DFT results

wurtzite ZnS (P63mc), -0.8% biaxial strain in the (0001) plane
functional: DFT-PBEsol
remark: without LO-TO splitting
highest zone-center phonon frequency: 341 cm-1
experiment: unstrained ZnS (F-43m): highest zone-centre phonon = 278 cm⁻¹ (at 16 K, by Raman scattering)

Zr3HfN4 (Cmmm)
functional: DFT-PBEsol
remark: without LO-TO splitting
highest zone-center phonon frequency: 518 cm-1

RbB2F7 (P1)
functional: r2SCAN+rVV10
remark: without LO-TO splitting
highest zone-center phonon frequency: 1250 cm-1

AgC4N3 (Cmcm)
functional: DFT-r2SCAN
remark: without LO-TO splitting
highest zone-center phonon frequency: 2310 cm-1

Nb2Mo (P-3m1)
functional: DFT-r2SCAN
remark: without LO-TO splitting
highest zone-center phonon frequency: 199 cm-1

Li10Sc3TeBr17 (I-4c2)
functional: DFT-r2SCAN
remark: without LO-TO splitting
highest zone-center phonon frequency: 345 cm-1

InN
functional: PET-OMAD-S (machine-learned potential)
remark: without LO-TO splitting
highest zone-center phonon frequency: 555 cm-1
experiment: InN (F-43m): highest zone-centre phonon = 457 cm⁻¹ (film, Raman scattering)

rocksalt PbSe, at 2 GPa
functional: DFT-PBE
remark: without LO-TO splitting
highest zone-center phonon frequency: 53 cm-1
experiment: PbSe (Fm-3m) at ambient pressure: zone-centre TO phonon = 5.4 meV (far-infrared reflection)